Computed values

r2SCAN + SOC run on K2SiP2 (space group Ibam), mobile holes (h⁺) finished: S at carrier concentration 1e+18 cm⁻³ and T = 600 K = 670 μV/K, S at carrier concentration 1e+19 cm⁻³ and T = 600 K = 473 μV/K, S at carrier concentration 1e+20 cm⁻³ and T = 600 K = 278 μV/K, S at carrier concentration 1e+21 cm⁻³ and T = 600 K = 99 μV/K
HSE06+D3 run on Al3B5N5P3 (space group P1) finished: calculated maximum gap around the Fermi energy = 1.578 eV, calculated ε(lowest unoccupied) − ε(highest occupied) = 1.578 eV
r2SCAN+U run on CaMoF6 (space group R-3) finished: theoretical density = 3.18 g/cm^3
DFT-r2SCAN run on Fe65Ge35 glass (remark: a learned potential made the glass; this method failed its lab check) finished: lattice component of the thermal conductivity at 300 K = 0.79 W/m-K
DFT-r2SCAN run on IrSbS (space group Pbca) finished: hull distance = 0.0 meV/atom, cohesion energy = 4.79 eV atom⁻¹, theoretical density = 10.08 g/cm^3, formation energy E_f calculated with spin–orbit coupling (SOC) = -0.573 eV atom⁻¹; vs measured: IrSbS (tolovkite, P213): density = 10.5 g/cm³
DFT-r2SCAN run on CeNa5O5 (space group C2/m) finished: magnetization = 0.073 T, degree of spin polarisation at the Fermi energy = -98 %
DFT-r2SCAN run on LuSi (space group Cmcm) finished: shear modulus = 74.5 GPa, elastic modulus (E) = 180 GPa, Poisson's coefficient ν = 0.21, theoretical density = 8.50 g/cm^3, incompressibility K = 102 GPa, universal elastic anisotropy (AU) = 0.55; vs measured: density = 8.461 g/cm³ (X-ray)
MGGAC run on KTaO3 (space group Pm-3m), +2.4% uniaxial strain along [001], other dimensions held finished: calculated direct gap Eg,dir = 3.308 eV; vs measured: unstrained KTaO3 (Pm-3m): smallest direct gap = 4.35 eV (single crystal, spectroscopic ellipsometry)
DFT-r2SCAN run on InPd2Mn (space group Fm-3m), -0.75% isotropic strain within the (001) plane finished: lowest optical-branch frequency at the BZ center (negative for an imaginary mode) = 108.5 cm⁻¹
r2SCAN+rVV10 shifted to the HSE06 gap run on C2H8AgClN2O4 (space group P2_1/c) finished: long-wavelength index of refraction = 1.69, ε_inf = 2.84, real part of the complex refractive index at 589 nm = 1.71, zero-frequency electronic birefringence Δn(0) = 0.009, Δn at 589 nm = 0.011, Vd = 52
DFT-r2SCAN run on AuFe3O (space group Cmcm) finished: size of the spin moment per iron atom with spin-orbit interaction included = 3.11 Bohr magnetons, size of the spin moment per oxygen atom with spin-orbit interaction included = 0.23 Bohr magnetons, net spin moment μS from a spin-orbit calculation = 9.62 μB per formula unit
DFT-HSE06 run on dolomite-type BaTiB2O6, titanium self-interstitial (remark: The perfect crystal gains by a distortion that a defect or a carrier set off in another calculation, so it is probably unstable at 0 K, and these numbers are for the undistorted form) finished: E(+4/+3) - E_VBM = 2.26 eV, E_CBM - E(+4/+3) = 1.98 eV
DFT-r2SCAN run on ReO3-type HfCaF6 finished: lowest optical-branch frequency at the BZ center (negative for an imaginary mode) = 17.83 cm⁻¹, ε∞ (isotropic average) = 1.875, isotropically averaged refractive index n(λ → ∞) = 1.369, birefringence n∥ − n⊥ relative to the optic axis = 0.000
DFT-r2SCAN run on cubic perovskite TaThN3 finished: electron effective mass = 0.22 mₑ
r2SCAN+D3(BJ) run on Hf3TiS4Se4 (space group P-3m1), +1% biaxial strain in the (0001) plane finished: volume per atom = 23.2 A^3/atom
r2SCAN+rVV10 run on amorphous As42Se58 (remark: a learned potential made the glass) finished: harmonic lattice specific heat CV at 500 K = 0.317 J g⁻¹ K⁻¹, harmonic lattice specific heat CV at 600 K = 0.319 J g⁻¹ K⁻¹
DFT-r2SCAN run on Si2BAs (space group I-42d) finished: volume per atom = 16.2 A^3/atom
DFT-r2SCAN run on TaBiBaO6 (space group P-31c) finished: K0 = 83 GPa
DFT-HSE06 run on bixbyite In2O3 (space group Ia-3), F on O's site next to F on O's site finished: complex binding energy for Fermi level at the host's own trapped hole's level (energy released on pairing) = -0.34 eV, complex binding energy for EF = Ev + Eg/2 (energy released on pairing) = -0.34 eV, complex binding energy for n-type limit, EF = Ec (energy released on pairing) = -0.34 eV, complex binding energy for neutral defects (energy released on pairing) = -0.34 eV
r2SCAN+U+rVV10 run on CoSeO3·H2O (space group P2_1/c) finished: net magnetization = 0.00 μ_B/atom
r2SCAN+rVV10 with HSE06 band edges run on HgCu2GeTe2Se2 (space group C2), iron-on-copper substitution (remark: further charges may be stable) finished: number of unpaired electrons in the +1 charge state = 4
DFT-r2SCAN run on Tc3Zr5La8O28 (space group R-3m) finished: net magnetization = 0.00 μ_B/atom
r2SCAN+rVV10 run on ZrSrSe3 (space group Pnma), evaluated at temperature T = 300 K finished: third-order anharmonic force in classically sampled thermal configurations as a percent of the harmonic force = 19, percentage of the inverse lifetime of heat-carrying phonons due to four-phonon collisions = 9, coherence contribution to lattice thermal conductivity in percent = 13
DFT-HSE06 run on rhombohedral CrCl3 finished: calculated Eg^dir = 3.93 eV; vs measured: optical gap = 1.76 eV (single crystal, low-temperature absorbance)
r2SCAN+rVV10 shifted to the HSE06 gap run on PuNpTl2S4 (space group P2/m) finished: calculated E_onset − Eg = 0.25 eV, photon energy hν at the 10 per micron onset of direct absorption = 2.28 eV, direct contribution to the absorption coefficient at 589 nm = 5.0 per μm, η_max of an ideal 0.5 μm thick solar cell (direct transitions only) = 21.8 %
DFT-r2SCAN run on AlLi2Na3Si2O8 (space group Cmce) finished: ΔE(VB1–VB2) = 0.00 eV
r2SCAN+rVV10 run on Rb2Y2SnS6 (space group C2/m) finished: electron effective mass = 0.74 mₑ
r2SCAN+rVV10 run on molybdenum diselenide (0001) covered by yttrium phosphate (100) finished: work of separation = 0.358 J/m2, shortest interatomic distance across the interface = 3.06 Å, dipole-induced potential shift at the interface = 0.188 eV
DFT-r2SCAN run on PbGe7SeTe7 (space group Cm) finished: reciprocal of the direction-averaged inverse hole effective mass = 0.229 mₑ
DFT-HSE06 run on Ag10Ge3S11 (space group P-1) finished: calculated Eg^dir = 2.08 eV, calculated band gap including spin-orbit coupling = 1.82 eV
DFT-r2SCAN run on tetragonal chalcocite (Cu2S) finished: vibrational free energy at 50 K = 31 meV/atom, vibrational free energy at 100 K = 26 meV/atom, vibrational free energy at 200 K = 6 meV/atom, vibrational free energy at 298 K = -25 meV/atom, vibrational free energy at 600 K = -163 meV/atom, vibrational free energy at 1000 K = -405 meV/atom
DFT-HSE06 run on ScAuO2 (space group R-3m) finished: calculated electronic band gap = 2.95 eV